DFT results

Formula	Space group	Theory	Atomic volume [A^3/atom]	measured
TiCo2Ge	I4/mmm	r2SCAN	12.2	-
CaFeGe2O6	C2/c	r²SCAN+U	12.2	-
Sr5Ni2	C2/c	r2SCAN	35.8	-
GeS	P4/nmm	r²SCAN+rVV10	20.7	GeS (Pnma): volume = 20.54 Å³/atom (diffraction)